Calculated properties

Fm-3m YN(100)/Ia-3 Lu2O3(100) heterojunction
functional: r2SCAN+rVV10 with HSE06 band edges
valence band discontinuity ΔE_v (positive if higher in YN): 2.39 eV
conduction band discontinuity ΔE_c (positive if higher in YN): -2.26 eV

Y8PSe4S3 (R-3m)
functional: DFT (r2SCAN)
absorption cross section per unit volume of a small sphere in water from 400 to 700 nm: 41 μm²/μm³
absorption cross section per unit volume of a small sphere in water from 700 to 1350 nm: 5.8 μm²/μm³

manganese gallium sulfide (MnGa2S4) (P-42m)
functional: DFT (r2SCAN)
NN Ga–S separation: 2.29 angstrom
NN Mn–S separation: 2.41 angstrom

Ta3Ga intermetallic (I-4)
functional: DFT (r2SCAN)
zz component of the Ga electric-field-gradient tensor in its principal axis system: 5.13 ×10²¹ V/m²
η of the EFG at Ga: 0.24
magnitude of the Ga quadrupole coupling constant: 21.2 MHz
maximum gallium nuclear quadrupole resonance (NQR) frequency: 10.7 MHz

magnesium beryllium telluride (MgBeTe2) (P-4m2)
functional: r2SCAN+rVV10 and r2SCAN
remark: signs depend on the cell's orientation
piezoelectric matrix element e15 (stress-charge form): -0.07 C m⁻²
piezoelectric matrix element e31 (stress-charge form): 0.05 C m⁻²

strontium copper rhodium oxide (Sr2CuRh3O8) (Cm)
functional: r2SCAN+U
convex hull distance ΔE_hull: 83 meV/atom
D_calc: 5.90 g cm⁻³

Rb2InAlSn4 intermetallic (P2_1), (201) surface plane
functional: DFT (r2SCAN)
E_surf: 0.42 J/m²

barium beryllium neptunium sulfide (Ba2BeNpS5) (Cmc2_1)
functional: r2SCAN+rVV10
a-axis hole effective mass: 3.3 mₑ
hole effective mass along the b axis: 8.5 mₑ
hole mass parallel to the c-axis: 27 mₑ

ScTiAu4 intermetallic (P4/mmm)
functional: DFT (r2SCAN)
shear modulus: 50.1 GPa
E-modulus: 135 GPa
Poisson's ratio σ: 0.35
D_calc: 13.9 g cm⁻³
bulk modulus B: 148 GPa
A_U: 2.7

melt-quenched amorphous 59.9HfO2–27.1SiO2–13Al2O3 (mol%)
functional: r2SCAN+rVV10
remark: a learned potential made the glass; this method failed its lab check; its conductivities tend to be low
thermal conductivity at room temperature from Allen-Feldman theory: 0.731 W/m-K
thermal diffusivity α at room temperature: 0.315 mm²/s

CaIrO3-type MgGeO3, (010) biaxial strain, ε = -2%
functional: DFT (r2SCAN)
ε(0): 16.2
lab value: unstrained MgGeO3 (Pbca): static permittivity 6.8 (polycrystal, microwave dielectric measurement)

cesium potassium scandium telluride (Cs3KSc4Te8) (Imm2)
functional: DFT (r2SCAN)
heat of formation: -1.48 eV/atom

copper gold selenide (CuAuSe4) (P2_1/m), Se vacancy, Wyckoff 2e, fractional coordinates (0.57, 0.25, 0.63), defect formation energy minimized over allowed chemical potentials
functional: r2SCAN with HSE06 band edges
formation energy at the VBM for charge state +1: 1.58 eV
formation energy at the VBM for charge state 0: 1.32 eV
formation energy at the VBM for charge state -1: 1.99 eV
formation energy at the VBM for charge state -2: 3.02 eV

a-(SiO2)0.675(La2O3)0.325
functional: hybrid DFT (HSE06)
remark: a learned potential made the glass
calculated bandgap energy with band tails included: 5.817 eV

cesium lithium mercury sulfide (CsLiHgS2) (Cmme), substitutional N on the S site
functional: r2SCAN+rVV10 with HSE06 band edges
(1+/2+) double donor level above the valence band: 0.23 eV
(1+/2+) double donor level below the conduction band: 3.26 eV
(0/1+) donor level above the valence band: 1.58 eV
(0/1+) donor level below the conduction band: 1.91 eV
(1−/0) acceptor level above the valence band: 2.06 eV
(1−/0) acceptor level below the conduction band: 1.44 eV

lithium aluminum sulfide (LiAl5S8) (F-43m)
functional: DFT (r2SCAN)
shear modulus: 43 GPa
E-modulus: 110 GPa

yttrium manganese carbide (Y3Mn2C6) (P6_3/m)
functional: DFT (r2SCAN)
ρ × λ (worst axis): 36.7 ×10⁻¹⁶ Ω m²
spin polarization of the current: -7 %

cadmium phosphide (CdP4) (P2_1/c), substitutional Si on the P site, Wyckoff position 4e at (0.4, 0.6, 0.1)
functional: DD-RSH-CAM
(1−/0) acceptor level above the valence band: 0.00 eV
(1−/0) acceptor level below the conduction band: 0.98 eV

baddeleyite (ZrO2), N–Ga defect pair (N_{O}–Ga_{Zr})
functional: hybrid DFT (HSE06)
binding energy E_b (Ga_{Zr}′ + N_{O}^••••• → (Ga_{Zr}-N_{O})^••••, > 0 is attractive): 2.66 eV
binding energy E_b (Ga_{Zr}′ + N_{O}^•••• → (Ga_{Zr}-N_{O})^•••, > 0 is attractive): 2.63 eV
binding energy E_b (Ga_{Zr}′ + N_{O}′ → (Ga_{Zr}-N_{O})′′, > 0 is attractive): -0.05 eV

Y3Bi2Te3 (P4/nmm)
functional: r2SCAN+rVV10
heat of formation: -1.31 eV/atom

TiRhPt4 (C2/m)
functional: DFT (r2SCAN)
first-neighbor distance r(Pt–Pt): 2.73 angstrom
NN Rh–Pt separation: 2.74 angstrom
NN Ti–Pt separation: 2.74 angstrom

Cd2ZnSe2S (Cmc21), at 300 K
functional: r2SCAN+rVV10
intragrain lattice thermal conductivity along a for a grain size of 100 nm: 1.9 W/m-K
b-axis lattice thermal conductivity of a single 100 nm grain: 2.2 W/m-K
c-axis κ_ph within one 100 nm crystallite: 2.3 W/m-K

zirconium titanium nitride (ZrTi2N3) (P4/nmm)
functional: PET-OMat-S (machine-learned potential)
lowest Γ-point phonon frequency excluding acoustic modes (imaginary reported as negative): 107.0 cm⁻¹

Sr8InGa2 (C2/m)
functional: DFT (r2SCAN)
single-crystal elastic constant C11: 32.5 GPa
single-crystal elastic constant C12: 11.5 GPa
single-crystal elastic constant C13: 9.2 GPa
single-crystal elastic constant C22: 39.8 GPa
single-crystal elastic constant C23: 14.1 GPa
single-crystal elastic constant C33: 37.6 GPa